Simulation summary

crystal  space group  system  method  remark  result  measured
LaPtIn₃  I4mm, #107  (001) biaxial strain, ε = +2%  r²SCAN  -  electronic DOS in a window of about ±0.2 eV centered on the Fermi energy 0.459 states/eV per atom; ΔE vs. the undeformed cell -0.177 meV per atom; average in-plane stress (tensile positive) 0.172 GPa  -
CoRu₃Ni₃  Imm2, #44  -  HSE  -  electronic DOS in a window of about ±0.2 eV centered on the Fermi energy 0.449 states/eV per atom; spin polarization near EF -14.92 %; maximum site-projected spin moment 2.240 μB  -
V₂MoCr(110) surface  Fm-3m, #225  t_film = 8.4 Å  LDA  -  electronic DOS in a window of about ±0.2 eV centered on the Fermi energy 1.121 states/eV per atom  -
Pt₄Ni₅  I4/mmm, #139  (001) biaxial strain, ε = +0.8%  GGA-PBEsol  -  electronic DOS in a window of about ±0.2 eV centered on the Fermi energy 1.675 states/eV per atom; spin polarization near EF -52.91 %; maximum site-projected spin moment 0.753 μB; ΔE vs. the undeformed cell 1.281 meV per atom; average in-plane stress (tensile positive) 2.146 GPa  -
Ga₂PN  P4/mmm, #123  (001) biaxial strain, ε = +2.4%  HSE  -  electronic DOS in a window of about ±0.2 eV centered on the Fermi energy 0.374 states/eV per atom; avg. Fermi velocity vF 5.202 10⁵ m/s; average in-plane stress (tensile positive) 5.609 GPa  -
CrP  -  (100) film, about 9 Å thick, with V for the outermost Cr  GGA-PBEsol  -  electronic DOS in a window of about ±0.2 eV centered on the Fermi energy 0.766 states/eV per atom; spin polarization near EF 1.72 %; maximum site-projected spin moment 1.249 μB  -
CoPdCu₂N  P4/mmm, #123  (001) plane strained biaxially by -4.5%, remaining dimensions unchanged  SCAN+rVV10  doubtful  electronic DOS in a window of about ±0.2 eV centered on the Fermi energy 0.575 states/eV per atom; ΔE vs. the undeformed cell 77.99 meV per atom  -
Sc3VCo4  R-3m  on the lattice of Sc3VRu4  r²SCAN  doubtful  electronic DOS in a window of about ±0.2 eV centered on the Fermi energy 0.427 states/eV per atom; spin polarization near EF 45.43 %; maximum site-projected spin moment 1.485 μB  -
CeCuGe  P6₃/mmc, #194  -  r²SCAN  -  electronic DOS in a window of about ±0.2 eV centered on the Fermi energy 0.632 states/eV per atom; spin polarization near EF 83.01 %; maximum site-projected spin moment 0.968 μB  ordered moment = 1.11 μB (for Ce, 1.5 K, neutron powder diffraction)
YRu2In2C  P4/mmm  -  LDA  -  electronic DOS in a window of about ±0.2 eV centered on the Fermi energy 0.556 states/eV per atom  -
Ta₂Cu  Fmmm, #69  lattice parameters set to Ta₂Au values  WC  -  electronic DOS in a window of about ±0.2 eV centered on the Fermi energy 0.748 states/eV per atom; avg. Fermi velocity vF 4.662 10⁵ m/s  -
HfZrN(11-20) surface  P3m1, #156  t_film = 8.1 Å  r²SCAN  -  electronic DOS in a window of about ±0.2 eV centered on the Fermi energy 0.633 states/eV per atom  -
NbMoSe₃Te  P3m1, #156  (0001) plane strained biaxially by -3%, remaining dimensions unchanged  r²SCAN  -  electronic DOS in a window of about ±0.2 eV centered on the Fermi energy 0.524 states/eV per atom  -
HfZrAg₂(110) surface  P4mm, #99  t_film = 9.7 Å  GGA-PBEsol  -  electronic DOS in a window of about ±0.2 eV centered on the Fermi energy 0.740 states/eV per atom  -
dihafnium sulfide (Hf₂S)  P6₃/mmc, #194  uniaxial strain ∥ [11-20]: +1.2%  SCAN  doubtful  electronic DOS in a window of about ±0.2 eV centered on the Fermi energy 0.421 states/eV per atom  -
Ti4RhCo3  P4/mmm  -  TASK  -  electronic DOS in a window of about ±0.2 eV centered on the Fermi energy 0.718 states/eV per atom; spin polarization near EF 50.71 %; maximum site-projected spin moment 1.524 μB  -
ScCoGe  P-62m, #189  -  GGA-PBEsol  -  electronic DOS in a window of about ±0.2 eV centered on the Fermi energy 0.563 states/eV per atom; VRH shear modulus G 79.09 GPa; E_Hill 200.9 GPa; elastic stiffness coefficient c11 239.0 GPa; elastic stiffness coefficient c12 85.47 GPa; elastic stiffness coefficient c13 112.3 GPa  -
PtNi₆Ge  P-6m2, #187  ferromagnetic (0001) planes stacked antiferromagnetically  rMS-RPBEl  -  electronic DOS in a window of about ±0.2 eV centered on the Fermi energy 1.214 states/eV per atom; spin polarization near EF -56.25 %; maximum site-projected spin moment 0.480 μB  -
Ti₂PdN  P6₃/mmc, #194  -  MS2  -  electronic DOS in a window of about ±0.2 eV centered on the Fermi energy 0.733 states/eV per atom  -
Nb₂Ta  C2/m, #12  uniaxial strain ∥ [100]: +1.5%, transverse dimensions constant  r²SCAN+SOC  -  electronic DOS in a window of about ±0.2 eV centered on the Fermi energy 1.415 states/eV per atom; avg. Fermi velocity vF 4.604 10⁵ m/s; ΔE vs. the undeformed cell 3.106 meV per atom; applied uniaxial stress (σ > 0 for tension) 3.553 GPa  -
FeCu2Al4  I4/mmm  (101) surface, 11.5 Å film  r²SCAN  -  electronic DOS in a window of about ±0.2 eV centered on the Fermi energy 0.434 states/eV per atom  -
Hf2CrN  Immm  -  HSE  doubtful: it relaxed to a cell whose proportions differ from the given one's by over 8%  electronic DOS in a window of about ±0.2 eV centered on the Fermi energy 0.429 states/eV per atom; spin polarization near EF 26.09 %; maximum site-projected spin moment 2.629 μB  -
FePt₅  Cmmm, #65  -  PBEsol+SOC  -  electronic DOS in a window of about ±0.2 eV centered on the Fermi energy 1.036 states/eV per atom; maximum site-projected spin moment 3.195 μB; largest orbital moment magnitude on any atom 0.053 μB  -
VMn2Ge  P4/mmm  -1.2% biaxial strain in the (100) plane  OFR2  -  electronic DOS in a window of about ±0.2 eV centered on the Fermi energy 0.510 states/eV per atom; avg. Fermi velocity vF 2.620 10⁵ m/s; spin polarization near EF -90.89 %; maximum site-projected spin moment 0.788 μB; ΔE vs. the undeformed cell 5.517 meV per atom; average in-plane stress (tensile positive) -5.684 GPa  -